First-principles data

With HSE06+D3, we obtain for Hg3(AsO4)I (space group Cc) a theoretical minimum vertical gap between the valence and conduction bands of 2.85 eV, a density of 9.07 g cm⁻³ and a ΔE vs. competing phases of 28 meV/atom. With DFT (PBE), we obtain for a nanosheet of indium bromide (InBr) an ionization potential of 5.05 eV. With r2SCAN0, we obtain for fluorite CdF2 (space group Fm-3m) a theoretical minimum direct band gap of 6.976 eV. Experimentally, it has a smallest direct gap of 8.7 eV. With DFT (PBE), we obtain for ruthenium iridium nickel silicide (Ru₂IrNiSi₈) (space group R3m) (10 GPa) a mean density of states in a window of roughly ±0.4 eV centred on EF of 0.358 states/eV per atom. With PET-OMat-S (machine-learned potential), we obtain for wurtzite InN (+2.4% isotropic strain within the (0001) plane) a strain energy per atom of 12.68 meV/atom and a mean biaxial stress (tension positive) of 5.206 GPa. Calculations on NbTiCN (space group P3m1) (constrained to the NbWCN lattice) with DFT (PBEsol) yield a basal-plane resistivity scaling figure of merit (ρ0λ) of 9.022 10⁻¹⁶ Ω m² and a ρ0 × λ (∥ c) of 14.35 10⁻¹⁶ Ω m². Calculations on strontium manganese antimonide (SrMnSb₂) (space group Pnma) with DFT (PBE) yield a density of 5.70 g cm⁻³, a ΔE vs. competing phases of 5 meV/atom, an atomisation energy per atom of 3.23 eV per atom and a density of states at the Fermi energy of 0.15 per eV per atom. Calculations on Rb₂SeBr₄ (space group P4/mmm) with r2SCAN+rVV10 with independent particles and HSE06's gap, at 589 nm yield a birefringence at 589 nm (if below the direct band gap) of 0.612 and a real part of the refractive index at 589 nm (provided the direct gap exceeds the photon energy) of 2.06. Calculations on manganese osmium carbide (Mn₂Os₇C) (space group P-6m2) with DFT (r2SCAN) yield a density of 18.93 g cm⁻³, an atomisation energy per atom of 7.04 eV per atom and a density of states at the Fermi energy of 0.65 per eV per atom. With r2SCAN+rVV10, we obtain for Rb₂Nb₂O₅S (space group P4mm) an average volume per atom of 17.7 Å³/atom. Calculations on hafnium niobium silicide (HfNbSi) (space group P3m1) (constrained to the HfMoSi lattice) with DFT (PBEsol) yield a mean nearest-neighbour (NN) spacing of 2.517 Å and an average nearest-neighbor distance at the 3-coordinate Nb site of 2.471 Å. Calculations on Li3Be2B4 (space group C2/m) with DFT (PBE) yield an average volume per atom of 9.7 Å³/atom. Calculations on manganese chloride (MnCl) (space group P-3m1) with r2SCAN+rVV10 yield a maximum atomic magnetic moment μ_max of 4.20 μ_B, a magnetization of 0.00 T and a lowest energy among non-FM spin configurations, referenced to FM of -206.6 meV per magnetic atom. Calculations on cubic perovskite CsHgF3 (space group Pm-3m) (at 2.5 GPa) with PET-OMAD-S (machine-learned potential) yield an average volume per atom of 18.3 Å³/atom. Experiment gives CsHgF3 (Pm-3m) at ambient pressure a volume of 19.09 Å³/atom (diffraction). Calculations on Sc₂PI₂ (space group P-3m1) with DFT (PBEsol) yield a bulk resistivity at room temperature of 27.1 uOhm cm. Calculations on Lu₃CuSiS₇ (space group P6₃) with r2SCAN, of the electrons alone, at long wavelengths yield a real part of the refractive index of 2.638 and a Δn of 0.048. With DFT (PBEsol), we obtain for the Mg-Li compound MgLi₂ (space group Fd-3m) a mean density of states in a window of roughly ±0.2 eV centred on EF of 0.522 states/eV per atom, a Drude ħω_p (rms average over x, y and z) of 6.593 eV and an orientation-averaged ρλ product of 9.439 10⁻¹⁶ Ω m². Calculations on Li₂Si₆O₁₃ (space group C2) with r2SCAN+rVV10 yield a density of 2.30 g cm⁻³, a ΔE vs. competing phases of 41 meV/atom and an atomisation energy per atom of 6.23 eV per atom. With DFT (PBEsol), we obtain for MoSi2-type OsAl₂ an average volume per atom of 13.8 Å³/atom. With r2SCAN with independent particles and HSE06's gap, at long wavelengths, we obtain for sodium magnesium technetium nitride (NaMg₂TcN₄) (space group Pmn2₁) a static birefringence Δn (IPA) of 0.033 and an independent-particle refractive index in the long-wavelength limit of 2.36. Calculations on calcium silver nitride (CaAgN) (space group P4/mmm) with DFT (r2SCAN) yield a density of 5.23 g cm⁻³, an atomisation energy per atom of 3.60 eV per atom and a density of states at the Fermi energy of 0.205 per eV per atom. With DFT (r2SCAN), we obtain for the Pt-In-Pb compound Pt₂InPb₂ (space group P6₃/mmc) a density of 13.07 g cm⁻³, an atomisation energy per atom of 4.23 eV per atom and a density of states at the Fermi energy of 0.34 per eV per atom. With r2SCAN, we obtain for SnSe containing 10^18.35 Na atoms/cm³, grown at 330 °C and anion richness 1 (0 = anion-poor, 1 = anion-rich) (remark: an upper limit) a log10 of the number of compensating elementary charges per cm³ of 12. With DFT (PBE), we obtain for cubic Laves phase HfCr₂ a heat of formation of -0.10 eV per atom.